Simulation summary

Ca3Ni2Si4O14 (C2/c)
functional: r²SCAN+U
cell volume per atom: 11.4 Å^3/atom

ScCo2 (Fd-3m)
functional: PBE0
cell volume per atom: 14.9 Å^3/atom
experiment: volume = 13.63 Å³/atom (diffraction)

A15 Zr3Au (Pm-3n), -1% biaxial strain in the (110) plane
functional: EAM (force field)
cell volume per atom: 22.9 Å^3/atom
experiment: unstrained Zr3Au (Pm-3n): volume = 20.64 Å³/atom (diffraction)

SrAs2O4 (C2/m)
functional: r²SCAN+rVV10
cell volume per atom: 17.0 Å^3/atom

triclinic CuRe2(NH3)4O8 (P-1)
functional: r²SCAN+U+rVV10
cell volume per atom: 10.2 Å^3/atom

trigonal Sb4Te3SeBr4 (P3m1)
functional: LDA
cell volume per atom: 30.6 Å^3/atom

TiSeCl (P21/m)
functional: HSE06+D3
cell volume per atom: 21.7 Å^3/atom

trigonal Ta2Re (P-3m1)
functional: r2SCAN
cell volume per atom: 16.7 Å^3/atom